compound, source, volume of the unit cell [Å³]
"LaAgTeO (P4/nmm, Z = 2)", lab-measured, 176